Computed values

HSE06 + spin-orbit coupling gives the Ge/In<sub>0.5</sub>Al<sub>0.1875</sub>Ga<sub>0.3125</sub>P interface grown on Ge(110) a VBM of Ge relative to In<sub>0.5</sub>Al<sub>0.1875</sub>Ga<sub>0.3125</sub>P of 1.131 eV, a calculated energy gap of Ge of 0.716 eV and a calculated energy gap of In<sub>0.5</sub>Al<sub>0.1875</sub>Ga<sub>0.3125</sub>P of 2.153 eV.
r2SCAN meta-GGA gives Ac<sub>2</sub>Fe<sub>2</sub>Si<sub>2</sub>C (C2/m) a mean energy of the filled silicon 3p states measured from the Fermi level of -2.66 eV, an electron occupation of the 2p subshell per carbon atom of 3.2 and a mean energy of the filled carbon 2p states measured from the Fermi level of -3.39 eV.
DFT (PBEsol) gives Ru<sub>6</sub>Cu<sub>2</sub>IrCo<sub>6</sub> (Cm) (uniaxial [001] strain of -0.8%) (remark: not the ground state) a volume per atom of 12.0 Å³/atom.
r²SCAN + spin-orbit coupling predicts that MgTiN<sub>2</sub> (I4<sub>1</sub>/amd) has a spin splitting of the valence band of 0.00 meV, a coefficient α of the SOC-induced valence-band spin splitting of 0.00 eV Å, a spin splitting of the conduction band of 0.00 meV and a spin-splitting coefficient α<sub>CB</sub> of 0.00 eV Å.
HSE06 hybrid DFT gives TlNdTe<sub>4</sub> (P4/nbm) (remark: 4f levels left out) a calculated bandgap energy of 0.59 eV.
r²SCAN+rVV10 predicts that KIn<sub>2</sub>Br<sub>3</sub> (I4/mmm) has a distance to the convex hull of 50 meV per atom, a crystal binding energy relative to isolated atoms of 2.88 eV/atom and a volumetric mass density of 4.01 g/cm^3.
PBEsol+U gives ilmenite NiTiO<sub>3</sub> (R-3) a vibrational frequency with the highest IR intensity of 535 cm-1, an infrared intensity I<sub>IR</sub> of the strongest IR-active phonon of 1937 km/mol, a total IR intensity of 5939 km/mol and a wavenumber of the highest-lying longitudinal polar phonon of 760 cm-1.
vdW-DF2 predicts that Mg2Hg6S5Se3 (P3m1) has an E<sub>f</sub> of -0.41 eV/atom.
r2SCAN meta-GGA gives Ge4Si3C (Pm) a minimum optical phonon frequency ω<sub>min</sub> at the Γ point (imaginary modes negative) of 64.67 cm-1.
DFT (PBEsol) gives ZnCuSb<sub>2</sub> (Amm2) a minimum optical phonon frequency ω<sub>min</sub> at the Γ point (imaginary modes negative) of 74.91 cm-1, a λ of 0.508 and an electronic MFP λ<sub>e</sub> (T = 300 K) of 8.683 nm.
r2SCAN meta-GGA gives SmPdSn (Pnma) a Pd–Sn nearest-neighbor distance of 2.70 angstrom and a Sm–Pd nearest-neighbor distance of 3.14 angstrom.
r²SCAN+rVV10 predicts that a-Ga–Ge–Te–Se (15 at.% Ga, 41 at.% Ge, 22 at.% Te and 22 at.% Se) (remark: a learned potential made the glass) has a gravimetric density of 5.210 g/cm^3, a modulus of elasticity in tension of 40.197 GPa, a mean coordination of 3.282, a bond length (mean) of 2.559 angstrom and a formation energy E<sub>f</sub> of -0.130 eV/atom.
r2SCAN meta-GGA gives PdCu<sub>5</sub>Au<sub>6</sub> (Immm) a maximum ρλ over the transport axes of 10.6 ×10⁻¹⁶ Ω m².
r2SCAN meta-GGA predicts that Eu<sub>3</sub>MgTa<sub>2</sub>O<sub>9</sub> (P-3m1) has a magnetization of 1.28 T.
DFT-LDA predicts that Co<sub>2</sub>Pt<sub>2</sub>PdNi (P4mm) ((001) plane strained biaxially by +0.75%) has a total magnetic moment per atom of 0.90 μB per atom.
N12-SX gives RbAuC2 (P4/mmm) a median energy of optical transitions of 6.066 eV.
r2SCAN meta-GGA predicts that Ba<sub>2</sub>Au<sub>2</sub>SnAs (P-6m2) has a density of states at the Fermi energy of 0.39 per eV per atom.
r²SCAN+rVV10 gives amorphous Si50K30Zn20 oxide (remark: a learned potential made the glass; the cells have voids) an electronic dielectric constant of 2.39 and an ε<sub>s</sub> of 6.61.
r²SCAN+rVV10 gives Y<sub>6</sub>Te<sub>2</sub>S (C2/m) (remark: metallic, and in good metals electrons carry most of the heat) a ratio of bulk modulus to shear modulus of 1.79, a compressional wave velocity of 4.49 km s⁻¹, a v<sub>t</sub> of 2.54 km s⁻¹, an average elastic wave velocity v<sub>m</sub> of 2.83 km s⁻¹, a T<sub>Debye</sub> of 280 K and a minimum phonon thermal conductivity of 0.59 W/(m K).
DFT (PBEsol) gives Zr<sub>4</sub>MoTc<sub>7</sub> (P-3m1) a shear modulus of 35 GPa and a modulus of elasticity in tension of 100 GPa.
r²SCAN with HSE06's shift predicts that a-Ge–Se (19 at.% Ge and 81 at.% Se) (remark: a learned potential made the glass) has a real part of the refractive index at 1550 nm of 2.485.
HSE06 hybrid DFT gives anatase TiO<sub>2</sub> a volume per atom of 11.3 Å³/atom. Experimentally, it has a volume of 11.36 Å³/atom (diffraction).
r²SCAN+rVV10 gives a bilayer with ScOBr on top of MoSSe a binding energy E<sub>b</sub> of 12.3 meV Å⁻², a vertical distance between the layers of 3.56 angstrom and an interfacial dipole step ΔV of -0.0594 eV.
r2SCAN meta-GGA predicts that RbFeOsP<sub>2</sub> (I-4m2) has a ⟨V<sub>Bader</sub>⟩(Rb) of 25.4 Å3, a ⟨V<sub>Bader</sub>⟩(Fe) of 11.4 Å3, a ⟨V<sub>Bader</sub>⟩(Os) of 19.5 Å3 and a ⟨V<sub>Bader</sub>⟩(P) of 22.9 Å3.